Simulation summary

| formula | symmetry | system | theory | remark | volume per atom [Å³ per atom] | experiment |
|---|---|---|---|---|---|---|
| Pb₂NbN₃ | C2/c | - | DFT (PBEsol) | - | 18.2 | - |
| Zr₅Si₄ | P4₁2₁2 | - | r2SCAN meta-GGA | - | 18.5 | - |
| Ag3HgBr2F6 | C2/m | - | r2SCAN meta-GGA | - | 19.3 | - |
| B1 strontium monosulfide | - | - | HSEsol | - | 26.7 | volume 27.26 Å³/atom (diffraction) |
| IrNi₂InC | P4/mmm | - | DFT (PBEsol) | - | 12.2 | - |
| K₈As₂Te | Immm | - | r2SCAN+rVV10 | - | 35.2 | - |
| Ag2ZnBi | P4/mmm | - | r2SCAN meta-GGA | - | 20.1 | - |
| Ca₂Zn₇Al | P4̄m2 | - | r2SCAN meta-GGA | - | 18.6 | - |
| CdSb2 | I4122 | +0.75% biaxial strain in the (110) plane | DFT (PBEsol) | - | 30.9 | - |
| CsK6Lu7Hf5O24 | P1 | - | r2SCAN meta-GGA | - | 17.1 | - |
| LaMn3Sc4O12 | Im-3 | - | r2SCAN+U | - | 11.5 | - |
| IBrCl₂ | P1̄ | at 8 GPa | MACE-MPA-0+D3(BJ) (machine-learned potential) | - | 24.4 | - |
| TiNi₁₄Si | P4/mmm | - | r2SCAN meta-GGA | - | 10.7 | - |
| Ba4Pd2Zn3 | C2/m | - | r2SCAN meta-GGA | - | 30.4 | - |
| Y₆Pt₅Cu | Immm | - | r2SCAN meta-GGA | - | 21.1 | - |
| Pd₄Ag₅ | C2/m | - | DFT (PBEsol) | - | 15.6 | - |
| K3InI4 | I4/mmm | +1% uniaxial strain along [100] | r2SCAN meta-GGA | - | 44.4 | - |
| La₂Al₂Se | R3̄m | - | r2SCAN meta-GGA | - | 27.0 | - |
| Cu₃Ag | I4/mmm | - | r2SCAN meta-GGA | - | 12.9 | - |
| Ba₂RuZnO₆ | Fm3̄m | -1% uniaxial strain along [111] | CHGNet 0.3.0 (machine-learned potential) | not the ground state | 13.6 | - |
| PdGe₄ | P4/nbm | - | r2SCAN+rVV10 | - | 18.0 | - |
| In4NAs2P | R3m | - | PET-OMAD-S (machine-learned potential) | - | 24.1 | - |
| Hf₃B₂ | P4/mbm | - | DFT (PBEsol) | - | 14.2 | - |
| GaAl2PAs2 | I-4m2 | -2% uniaxial strain along [001] | GFN1-xTB (tight binding) | - | 22.0 | - |
| LaPd₂Hg₂ | Fmmm | - | r2SCAN meta-GGA | - | 22.4 | - |
| BaSr₃O₄ | Pm3̄m | +2% biaxial strain in the (001) plane | SevenNet-0 (machine-learned potential) | - | 19.4 | - |
| C16H10ZnN4O2 | P-1 | at 3 GPa | HSE06+D3(BJ) | - | 8.6 | - |
| La6SbSe2S3 | C2/m | - | r2SCAN+rVV10 | - | 27.7 | - |
| Hf₂GaSi | P2₁/m | - | r2SCAN meta-GGA | - | 17.7 | - |
| Zr₂Ti₂GeSi | P4mm | - | r2SCAN meta-GGA | - | 17.9 | - |
| TiVC | I4₁md | - | SevenNet-l3i5 (machine-learned potential) | doubtful: it relaxed to a cell whose proportions differ from the given one's by over 8% | 12.2 | - |
| Mg₄NiRhPt₂Sb₄ | I222 | - | PET-OMat-S (machine-learned potential) | - | 20.1 | - |